With LAK, we obtain for LaPtPb₂Si [I4mm] (+2.4% uniaxial strain along [110], other dimensions held) a density of states within about 0.2 eV of the Fermi energy of 0.277 states/eV per atom.
Calculations on In₂GaB₆ [R3̄m] with DFT-r2SCAN yield a density of states within about 0.2 eV of the Fermi energy of 0.245 states/eV per atom.
With DFT-PBEsol, we obtain for Nb₅CrMn₄ [P4/mmm] a density of states within about 0.2 eV of the Fermi energy of 0.612 states/eV per atom, a spin polarisation in the vicinity of the Fermi level of -7.83 % and a largest atomic spin magnetic moment of 0.246 μB.
Calculations on MnPd₂In [Fm3̄m] (+1% biaxial strain in the (001) plane) with DFT (LDA) yield a density of states within about 0.2 eV of the Fermi energy of 0.500 states/eV per atom, an average v_F of 6.365 10⁵ m/s, a spin polarisation in the vicinity of the Fermi level of -26.33 %, a largest atomic spin magnetic moment of 3.619 μB, a magnetocrystalline anisotropy energy (positive for an easy axis) of 0.020 meV per atom and a MAE per unit volume (positive for easy-axis anisotropy) of 0.210 MJ/m³. In the lab, unstrained MnPd2In (Fm-3m) shows an ordered moment of 4.3 μB (for Mn, by neutron diffraction).